crystal  space group  case  theory  remark  result  expt.
Pd5Au  C2/m  -  r²SCAN  -  d ln M/d ln V 0.58; bulk modulus of elasticity 178 GPa  -
Fr2NaIrF6  Fm-3m  -  r²SCAN  -  convex hull distance ΔE_hull 2 meV/atom; calculated density 7.34 g cm⁻³; formation energy E_f calculated with spin–orbit coupling (SOC) -2.502 eV atom⁻¹  -
ScNiC2  P4/nmm  -  r²SCAN  -  ΔHf -0.37 eV atom⁻¹  -
Zn3InGaO6  R3m  Si_Ga, in the growth that favours it most  r²SCAN with HSE06 band edges  -  formation energy in the +1 charge state with the Fermi level at the valence band maximum -1.69 eV; formation energy in the 0 charge state with the Fermi level at the valence band maximum 1.07 eV  -
LiMgAlP2  P21/c  -  r²SCAN  -  bulk modulus B0 45 GPa  -
Ag2HgSnS4  I-42m  positive charge carriers (holes)  r²SCAN+SOC  The undoped crystal's own electrons and holes change the coefficient by 10 μV/K or more up to 10¹⁹ per cm³ at 600 K and up to 10²⁰ at 900 K, and the second set's often at heavier doping and lower temperature too. Those values, of which some even have their sign reversed, hang on the gap, and on giving electrons and holes the same relaxation time. r2SCAN usually makes a gap too narrow. HSE06 gives these bands a gap of 0.96 eV  Seebeck coefficient at 600 K and a carrier concentration of 1e+18 cm⁻³ -92 μV/K; Seebeck coefficient at 600 K and a carrier concentration of 1e+19 cm⁻³ 399 μV/K; Seebeck coefficient at 600 K and a carrier concentration of 1e+20 cm⁻³ 283 μV/K; Seebeck coefficient at 600 K and a carrier concentration of 1e+21 cm⁻³ 133 μV/K  -
C9H23N3Si  P-1  -  HSE06  -  calculated band-gap energy 5.35 eV  -
PdPtS2  Pmmm  -  r²SCAN  -  calculated density 8.08 g cm⁻³; formation energy ΔEcp relative to the most competing phases 3 meV/atom; cohesive energy (E_coh) 4.43 eV atom⁻¹  -
Tl2ThI2Br4  C2/m  -  r²SCAN+rVV10  -  Tl-site Vzz -4.03 ×10²¹ V/m²; asymmetry parameter η of the Tl EFG tensor 0.36; Th-site Vzz 12.8 ×10²¹ V/m²; asymmetry parameter η of the Th EFG tensor 0.94; Th quadrupolar coupling magnitude 960 MHz; maximum thorium nuclear quadrupole resonance (NQR) frequency 257 MHz  -
Dy2O3 (dysprosia)  R-3c  -  r²SCAN  -  5d orbital population per Dy atom (occupied states) 1.2; centroid of the occupied Dy 5d PDOS (E_VBM = 0) -1.95 eV; 2p orbital population per O atom (occupied states) 4.9; centroid of the occupied O 2p PDOS (E_VBM = 0) -1.31 eV  -
SrB2S4  P21/c  S on B's site, site 4e at 0.27 0.73 0.82, in the growth that favours it most  r²SCAN with HSE06 band edges  further charges may be stable  formation energy in the +3 charge state with the Fermi level at the valence band maximum 1.07 eV; formation energy in the +2 charge state with the Fermi level at the valence band maximum 1.36 eV; formation energy in the +1 charge state with the Fermi level at the valence band maximum 1.94 eV; formation energy in the 0 charge state with the Fermi level at the valence band maximum 2.73 eV; formation energy in the -1 charge state with the Fermi level at the valence band maximum 4.22 eV; formation energy in the -2 charge state with the Fermi level at the valence band maximum 6.44 eV  -
non-crystalline Hf0.8Si0.2O0.84N0.77  -  -  r²SCAN+rVV10  a learned potential made the glass  clamped-ion relative permittivity 5.45; zero-frequency dielectric constant 22.2  -
Sc5P4S  I4/mmm  at 6 GPa  r²SCAN  -  change in cell volume -5.121 %  -
SrB2O4  P21/c  -  r²SCAN  -  mean atomic volume 10.1 A^3/atom  SrB2O4 (Pbcn): volume 12.26 Å³/atom (293 K, diffraction)
Dy3Co2Ge4  C2/m  -  r²SCAN  -  Dy 5d partial density of states at the Fermi level per eV per Dy atom 0.53; Co 3d partial density of states at the Fermi level per eV per Co atom 0.74; Ge 4s partial density of states at the Fermi level per eV per Ge atom 0.020; Ge 4p partial density of states at the Fermi level per eV per Ge atom 0.19  -
Mg3CuZn8  R3m  -  r²SCAN  -  mean ε2 over 800–2500 nm (interband only, no Drude term) 54  -
La2PdGe3  Pmm2  -  r²SCAN  -  mean Bader charge on lanthanum atoms 1.54 e; mean Bader charge on palladium atoms -0.91 e; mean Bader charge on germanium atoms -0.73 e  -
ScAgLiAl  F-43m  -  BEEF-vdW  -  bulk modulus B0 72 GPa  -
P11I3  Cm  -  r²SCAN+rVV10  -  mean Bader charge on phosphorus atoms 0.03 e; mean Bader charge on iodine atoms -0.09 e  -
ordered Mg0.8Hg0.2S  R3m  -  r²SCANh  -  ion-clamped dielectric constant 4.31; min. optical phonon freq. (Γ point) 28 cm-1; maximum phonon frequency ω_max at Γ (with NAC) 426 cm-1  -
Fe2Pd7Pt2  P-1  -  r²SCAN  -  C44 83.4 GPa; C55 68.1 GPa; C66 63.2 GPa; C14 -14.6 GPa; C15 -19.9 GPa; C16 -16.1 GPa  -
FeNi2Cu  P4/mmm  -  r²SCAN  -  interband contribution to ε2 at 3 eV 12; interband contribution to ε2 at 5 eV 5.1  -
ordered Mg1.5Zn0.5Ga  Cmmm  -  r²SCAN  -  density of electronic states at εF 0.32 per eV per atom  -
Sr4AuZn3  Pmm2  -  r²SCAN  -  C11 39.0 GPa; C12 25.2 GPa; C13 23.5 GPa; C22 48.9 GPa; C23 24.4 GPa; C33 34.4 GPa  -